Computed values

compound; symmetry; case; method; remark; result; lab value
wurtzite-stannite MgCu2SiSe4; -; germanium atom occupying a silicon lattice site (Ge_Si), 1 in every 4 substituted; HSE06 hybrid DFT; -; "lattice parameter a 8.004 Å; cell parameter along the b axis 6.854 Å; lattice parameter c 6.552 Å; mean dopant–neighbour distance over the 4 closest atoms 2.375 Å; change in average atomic volume 0.745 %"; -
ordered MoVS0.5Te3.5; P3m1; +0.5% strain applied along the [0001] axis; rev-vdW-DF2; -; "lattice parameter a 3.505 Å; lattice parameter c 27.37 Å; ρ 6.950 g/cm³; average nearest-neighbor distance ⟨d_NN⟩ 2.661 Å; d_min(Mo–first shell) 2.725 Å; d_max from Mo to its first coordination shell 2.728 Å"; -
B2PAs; I-42d; -; HSE06 hybrid DFT; -; "lattice parameter a 4.643 Å; lattice parameter c 9.274 Å; ρ 4.236 g/cm³; average nearest-neighbor distance ⟨d_NN⟩ 1.986 Å"; -
delafossite CuGaO2; R-3m; -; r2SCAN+rVV10; -; "lattice parameter a 2.954 Å; lattice parameter c 17.128 Å"; a = 3.028, c = 17.112 Å (diffraction)
Cs2SeI4; I4/mmm; ε_biax = +1.5% in the (001) plane; r2SCAN meta-GGA; -; "lattice parameter a 8.584 Å; lattice parameter c 10.22 Å; ρ 3.760 g/cm³; average nearest-neighbor distance ⟨d_NN⟩ 3.161 Å; d_min(Cs–first shell) 3.972 Å; d_max from Cs to its first coordination shell 3.972 Å"; -
Cu2HgSnTe4; I-42m; -; r2SCAN meta-GGA; -; "lattice parameter a 6.258 Å; lattice parameter c 12.37 Å; ρ 6.559 g/cm³; average nearest-neighbor distance ⟨d_NN⟩ 2.644 Å; d_min(Sn–first shell) 2.810 Å; d_max from Sn to its first coordination shell 2.810 Å"; a = 6.162 Å (tetragonal), density 6.76 g/cm³ (stannite, 300 K, X-ray)
AgC6F5; Cmcm; B substituting for C (site 1 of 4), 8.33% B; HSE06+D3; doubtful: two programs disagree under rVV10; "lattice parameter a 10.23 Å; cell parameter along the b axis 11.46 Å; lattice parameter c 5.599 Å"; -
Ta2Ir; I4/mmm; +1% strain applied along the [001] axis; r2SCAN meta-GGA; -; "lattice parameter a 2.878 Å; lattice parameter c 12.23 Å; ρ 18.17 g/cm³; average nearest-neighbor distance ⟨d_NN⟩ 2.792 Å; d_min(Ir–first shell) 2.792 Å; d_max from Ir to its first coordination shell 2.878 Å"; -
PtAl4Si; R-3m; -; r2SCAN meta-GGA; -; "lattice parameter a 4.223 Å; lattice parameter c 20.36 Å; ρ 5.245 g/cm³; average nearest-neighbor distance ⟨d_NN⟩ 2.516 Å"; -
LaCu2; P6/mmm; -; rVV10; -; "lattice parameter a 4.369 Å; lattice parameter c 3.869 Å"; a = 4.345, c = 3.819 Å (diffraction)
Ba3Sr2Ti5O15; C2/m; -; rVV10; -; "lattice parameter a 16.957 Å; cell parameter along the b axis 5.658 Å; lattice parameter c 6.930 Å; angle β between lattice vectors a and c 105.79 deg"; -
HfS3; P21/m; -3% uniaxial strain along [100]; HSE06+D3; -; "lattice parameter a 4.926 Å; cell parameter along the b axis 3.592 Å; lattice parameter c 9.161 Å; ρ 5.664 g/cm³; average nearest-neighbor distance ⟨d_NN⟩ 2.315 Å; d_min(S–first shell) 2.053 Å"; "HfS3 (monoclinic ZrSe3-type, P21/m): a = 5.114, b = 3.608, c = 8.974 Å (powder XRD, on the paper's own axes); unstrained HfS3 (P21/m): density 5.7 g/cm³"